formula, symmetry, system, theory, result, experimental value
orthorhombic Co4W2NbZrTa4, Amm2, "+1.5% biaxial strain in the (001) plane, other dimensions held", r2SCAN, calculated band gap 0.00 eV, -
monoclinic Zn3TeSe2, Cc, "Al substitutional on Zn, site 4a at 0 0.08 0, in the growth that favours it most", r²SCAN+rVV10 with HSE06 band edges, "formation energy (charge +1, Fermi level at VBM) -1.08 eV; formation energy (charge 0, Fermi level at VBM) 1.17 eV; formation energy (charge -1, Fermi level at VBM) 3.90 eV", -
(111)-oriented cubic Rh3Cr surface, Pm-3m, 4.3 Å film, PBEsol+DMFT, calculated band gap 0.00 eV, -
hexagonal AlPd2Y, P6_3/mmc, -1% biaxial strain in the (0001) plane, r2SCAN, "density of states within about 0.2 eV of the Fermi energy 0.545 states/eV per atom; ΔE vs. the undeformed cell 2.255 meV atom⁻¹; average in-plane normal stress (+ tensile, − compressive) -1.846 GPa", -
CdS, R3m, holes, HSE06 + SOC, "Seebeck coefficient (1e+18 cm⁻³ doping, 900 K) 726 μV/K; Seebeck coefficient (1e+19 cm⁻³ doping, 900 K) 528 μV/K; Seebeck coefficient (1e+20 cm⁻³ doping, 900 K) 333 μV/K; Seebeck coefficient (1e+21 cm⁻³ doping, 900 K) 155 μV/K", -
monoclinic Cu3POSe3, Cm, "Br substitutional on Se, site 4b at 0.03 0.26 0.84", r²SCAN with HSE06 band edges, (1-/1+) charge transition level above the VBM 0.17 eV; (1-/1+) charge transition level below the CBM 1.10 eV, -
orthorhombic SOF2, Pca2_1, -, rVV10, lowest optical-branch frequency at the BZ center (negative for an imaginary mode) 24.92 cm⁻¹, -
(116)-oriented tetragonal ordered BeSn0.5Ge0.5P2 surface, I-4, -, r2SCAN, surface energy σ 1.13 J/m², -
(001)-oriented tetragonal VLaO4 surface, I4_1/a, 14.8 Å film, HISS, calculated band gap 5.35 eV, "VLaO4 (P21/c): optical gap = 3.4 eV (roughly, from a Tauc plot that assumes an indirect gap, at room temperature, by diffuse reflectance, on a polycrystal)"
monoclinic IrNaF5, C2/c, -, r2SCAN, atomic volume 14.7 Å³ per atom, -
cubic NiO, Fm-3m, -, r²SCAN+U, "magnetisation μ0M 0.00 T; lowest energy among non-FM spin configurations, referenced to FM -109.6 meV per magnetic atom", -
hexagonal PdEuP, P6_3/mmc, -, r²SCAN+U, average spin moment per Eu atom including induced moments 6.86 μB, -